Computed values

r2SCAN+rVV10 run on SnSbTe3 (space group P21/m) finished: V/N = 32.4 Å³ per atom
PET-OMat-S (machine-learned potential) run on GaNbO4 (gallium orthoniobate) (space group Pnc2, orthorhombic) finished: V/N = 11.2 Å³ per atom [measured: GaNbO4 (C2): volume 12.59 Å³/atom (diffraction)]
r2SCAN+U run on Rb2KPu3O12 (space group R-3m) finished: V/N = 17.5 Å³ per atom
r²SCAN run on α-SnS (space group Pnma), +2% uniaxial strain along [001] finished: V/N = 25.8 Å³ per atom [measured: unstrained SnS (Pnma): volume 24.54 Å³/atom (diffraction)]
EAM (force field) run on intermetallic TaCo2Cu (space group P4/mmm, tetragonal) (remark: doubtful: it relaxed to a cell whose proportions differ from the given one's by over 8%) finished: V/N = 12.4 Å³ per atom
r²SCAN run on ScCo2Si3 (scandium cobalt silicide) (space group C2/m, monoclinic) finished: V/N = 13.2 Å³ per atom
r2SCAN+rVV10 run on In8SbAs7 (space group F-43m) finished: V/N = 28.9 Å³ per atom
CHGNet 0.3.0 (machine-learned potential) run on WAs (space group Pnma) finished: V/N = 16.7 Å³ per atom
r²SCAN run on Y6As2TeS3 (space group C2/m) finished: V/N = 23.6 Å³ per atom
r2SCAN+U run on CuMnO3F (space group Imma, orthorhombic) finished: V/N = 9.6 Å³ per atom
r2SCAN+rVV10 run on Bi4MnSe7 (bismuth manganese selenide) (space group Cm, monoclinic) finished: V/N = 27.6 Å³ per atom
r²SCAN run on Mn4PdS8 (space group C2/m) finished: V/N = 17.9 Å³ per atom
r²SCAN run on intermetallic MnRu2Rh9 (space group P-1, triclinic) finished: V/N = 13.7 Å³ per atom
r2SCAN+rVV10 run on C11H11CaNO7 (space group P-1, triclinic) finished: V/N = 9.7 Å³ per atom
PET-OMat-S (machine-learned potential) run on TiRuFeGe (titanium ruthenium iron germanide) (space group F-43m, cubic) finished: V/N = 13.2 Å³ per atom
PET-OMat-S (machine-learned potential) run on In6PSb5 (space group C222, orthorhombic) finished: V/N = 34.7 Å³ per atom
SevenNet-l3i5 (machine-learned potential) run on intermetallic NbNiGa (space group F-43m, cubic) finished: V/N = 15.8 Å³ per atom
LDA run on Ga5As4Sb (space group I-4) finished: V/N = 23.2 Å³ per atom
r2SCAN+U run on Ti2SnO6 (titanium tin oxide) (space group C2/m, monoclinic) finished: V/N = 10.2 Å³ per atom
GGA-PBEsol run on CoSn2 (cobalt distannide) (space group I4/mcm, tetragonal), uniaxially strained by +2.4% along [100] finished: V/N = 18.0 Å³ per atom [measured: unstrained CoSn2 (I4/mcm): volume 18.42 Å³/atom (diffraction)]
GGA-PBEsol run on CdPbS2 (cadmium lead sulfide) (space group R3m, rhombohedral) finished: V/N = 28.9 Å³ per atom
r2SCAN+U+rVV10 run on Fe7Ti5O18 (iron titanium oxide) (space group P1, triclinic) finished: V/N = 10.5 Å³ per atom
GGA-PBEsol run on W5As4 (tungsten arsenide) (space group I4/m, tetragonal) finished: V/N = 16.6 Å³ per atom
modified Tersoff (force field) run on hexagonal diamond Si (space group P63/mmc), -0.5% uniaxial strain along [0001] finished: V/N = 19.9 Å³ per atom [measured: unstrained Si (Fd-3m): volume 20.02 Å³/atom (298 K, diffraction)]
r²SCAN run on GdCu2ScO2Se2 (space group P4mm) finished: V/N = 15.8 Å³ per atom
MACE-MPA-0 (machine-learned potential) run on intermetallic VRu5 (space group P1, triclinic) finished: V/N = 13.9 Å³ per atom
PET-OMAD-S (machine-learned potential) run on CsKPdH2 (cesium potassium palladium hydride) (space group I4mm, tetragonal) finished: V/N = 23.6 Å³ per atom
rVV10 run on TeSe3O8 (space group Ama2) finished: V/N = 15.5 Å³ per atom
r²SCAN run on Y3CoGe7 (yttrium cobalt germanide) (space group Amm2, orthorhombic) finished: V/N = 19.3 Å³ per atom
r²SCAN run on Li4SrP2 (lithium strontium phosphide) (space group R-3m, rhombohedral) finished: V/N = 17.8 Å³ per atom
r2SCAN+U run on Cs3PbCo2F9 (cesium lead cobalt fluoride) (space group P-3m1, trigonal) finished: V/N = 17.2 Å³ per atom
GFN1-xTB (tight binding) run on intermetallic NbW7 (space group P4/mmm, tetragonal) finished: V/N = 16.7 Å³ per atom